Calculated properties

[r2SCAN+D3(BJ)] Lu3H3I2ClBr3 (space group Cm): lowest zone-centre optic mode frequency (negative when imaginary) = 82.41 cm⁻¹
[DFT-r2SCAN] Pd2TmSi (space group Pnma): DOS at EF = 0.31 per eV per atom
[DFT-HSE06] Cd4As2IF (space group I-42m): theoretical band gap = 0.89 eV
[r2SCAN+U] Cr3CuO8 (space group C2/m): magnetic polarization J = 0.25 T
[DFT-HSE06] Cs2NaC2O6 (space group R-3m): highest O on-site moment magnitude within atom-centered spheres = 0.11 Bohr magnetons
[r2SCAN+rVV10] AgYBaTe2Se (space group Cmcm) (remark: without LO-TO splitting): maximum zone-center phonon frequency (no LO-TO splitting) = 171 cm⁻¹
[DFT-r2SCAN] In3SeS3 (space group I-43m): V/N = 23.3 A^3/atom
[M11-L] Zn3HgSe3Te (space group R3m): effective mass of electrons = 0.13 m_0
[r2SCAN+rVV10] CdGaBrCl4 (space group C2/m): number of electrons in occupied 4d states per Cd atom = 10, VBM-referenced center of mass of the occupied Cd 4d partial DOS = -7.36 eV, number of electrons in occupied 4s states per Ga atom = 0.9, VBM-referenced center of mass of the occupied Ga 4s partial DOS = -8.12 eV, number of electrons in occupied 4p states per Ga atom = 1.5, number of electrons in occupied 4p states per Br atom = 5.5
[HSE06+SOC] AgMoO3F (space group P21/m), holes: thermopower S with 1e+18 carriers/cm³ at 900 K = 857 uV/K, thermopower S with 1e+19 carriers/cm³ at 900 K = 658 uV/K, thermopower S with 1e+20 carriers/cm³ at 900 K = 460 uV/K, thermopower S with 1e+21 carriers/cm³ at 900 K = 261 uV/K
[DFT (LDA)] GeSn2Zn3O6 (space group P4mm), at p = 1 GPa (remark: doubtful): hole effective mass (harmonic mean over directions) = 0.980 m_0
[DFT-r2SCAN] Zr2Te (space group P-3m1) (remark: without LO-TO splitting): maximum zone-center phonon frequency (no LO-TO splitting) = 244 cm⁻¹
[DFT-r2SCAN] Ni2Nb (space group Cmcm), biaxial ε∥ = +0.8%, (001) plane: DOS within ~0.2 eV of EF = 0.605 states/eV per atom, strain energy = 2.066 meV/atom, mean biaxial stress (tension positive) = 2.917 GPa
[DFT-r2SCAN] V3B2 (space group P4/mbm), neutral B vacancy, B-rich: formation energy = 3.57 eV
[r2SCAN shifted to the HSE06 gap] CsC3ON3 (space group P21/c): photon energy hν at the 1 per micron onset of direct absorption = 3.85 eV, theoretical offset of the absorption onset above the band gap = 0.09 eV, photon energy hν at the 10 per micron onset of direct absorption = 3.90 eV, direct optical absorption coefficient α at λ = 589 nm = 0.00 per μm, ideal solar conversion efficiency of a 0.5 micron thick PV cell without phonon-assisted absorption = 0.2 %
[DFT-r2SCAN] OsGdB2 (space group Pnma): ωp = 2.22 eV, Fermi velocity vF (rms) = 2.49 ×10⁵ m/s, resistivity–mean free path product (ρλ) = 27.1 ×10⁻¹⁶ Ω m², minimum plasma frequency = 1.88 eV, largest principal plasma frequency = 2.45 eV, ρλ along the most favorable axis = 22.0 ×10⁻¹⁶ Ω m²
[DFT-r2SCAN] Zn3Mn4Mo2C3 (space group C2/c): Fermi-level DOS projected onto Mo 4d orbitals (per eV per Mo atom) = 0.28, Fermi-level DOS projected onto Mn 3d orbitals (per eV per Mn atom) = 0.19, Fermi-level DOS projected onto Zn 3d orbitals (per eV per Zn atom) = 0.004, Fermi-level DOS projected onto C 2p orbitals (per eV per C atom) = 0.036
[r2SCAN+U] CrNb3P6O24 (space group R3): per-axis rms displacement of Cr atoms from equilibrium at 0 K = 0.038 Å, per-axis rms displacement of Nb atoms from equilibrium at 0 K = 0.032 Å, per-axis rms displacement of P atoms from equilibrium at 0 K = 0.039 Å, per-axis rms displacement of O atoms from equilibrium at 0 K = 0.062 Å
[r2SCAN+rVV10] NiPSe3 (space group C2/m), +2.4% biaxial strain in the (001) plane (remark: not the ground state): a-axis length = 6.290 Å, cell length b = 10.89 Å, unit-cell parameter c = 6.857 Å, crystallographic density Dx = 4.845 g/cm³, average distance from each atom to its closest neighbor = 2.289 Å, shortest Se nearest-neighbour distance = 2.225 Å [experiment: NiPSe3 (C2/m): a = 6.13, b = 10.617, c = 6.868 Å (295 K, powder X-ray diffraction, on the paper's own axes)]
[DFT-HSE06] La4Au2O9 (space group Pbcn): theoretical band gap = 3.68 eV
[r2SCAN+rVV10] PdSCl4 (space group C2/c): formation energy per atom = -0.38 eV atom⁻¹
[DFT-r2SCAN] Y2Sc3Si4 (space group P21/c): interband imaginary permittivity ε″ at 0.5 eV = 50, interband imaginary permittivity ε″ at 0.75 eV = 25, interband imaginary permittivity ε″ at 1 eV = 15, interband imaginary permittivity ε″ at 1.25 eV = 16, interband imaginary permittivity ε″ at 1.5 eV = 20, interband imaginary permittivity ε″ at 2 eV = 17
[PBEsol on HSE06 bands] Al4CO4 (space group Cmc21), hole carriers (remark: At their thermal speed the carriers would travel less than 0.5 nm between collisions, so transport in bands, which the calculation assumes, doesn't hold): all-valley density-of-states mass m_DOS at 300 K = 22 m_0, effective DOS N_eff (T = 300 K) = 250 ×10¹⁹ per cm³, model-predicted Seebeck coefficient α at a doping level of 1e18 cm⁻³ and T = 300 K = 800 uV/K, modeled (S²σ)_max at 300 K = 3.1 μW/(cm K²), optical permittivity ε_opt = 3.00, static dielectric constant = 5.9
[r2SCAN with HSE06 band edges] CuSi2P3 (space group Cc), phosphorus-on-silicon antisite defect (PSi), at (0.48, 0.08, 0.5), Wyckoff 4a: (+1/0) donor level above the valence band = 0.95 eV, (+1/0) donor level below the conduction band = 0.03 eV